Compound & Symmetry & measured & Functional & Result \\
\hline
tetragonal ZnNi4Ca2As3 & #115 & - & r2SCAN & distance to the convex hull 30 meV atom⁻¹; cohesive energy 3.96 eV per atom; N(E_F) 0.56 per eV per atom; bare linear specific-heat coefficient γ_b 13.2 mJ/(mol K²); mass per unit volume 6.33 g/cc \\
Sr2Ni4GeP3 & P-4m2 & - & r2SCAN & distance to the convex hull 82 meV atom⁻¹; cohesive energy 4.35 eV per atom; N(E_F) 0.57 per eV per atom; bare linear specific-heat coefficient γ_b 13.5 mJ/(mol K²); mass per unit volume 6.07 g/cc \\
cubic SnRh3 & #221 & - & r2SCAN & distance to the convex hull 44 meV atom⁻¹; cohesive energy 5.14 eV per atom; N(E_F) 0.89 per eV per atom; bare linear specific-heat coefficient γ_b 8.36 mJ/(mol K²); mass per unit volume 11.75 g/cc; ΔH_f (incl. SOC) -0.240 eV per atom \\
orthorhombic Pt3Fe & #47 & Pt3Fe (Pm-3m): formation enthalpy = -82.6 kJ/mol; Pt3Fe (isoferroplatinum, Pm-3m): density = 18.42 g/cm³ (calculated from X-ray cell) & r2SCAN & distance to the convex hull 73 meV atom⁻¹; cohesive energy 5.65 eV per atom; N(E_F) 0.73 per eV per atom; bare linear specific-heat coefficient γ_b 6.88 mJ/(mol K²); mass per unit volume 18.1 g/cc; ΔH_f (incl. SOC) -0.209 eV per atom \\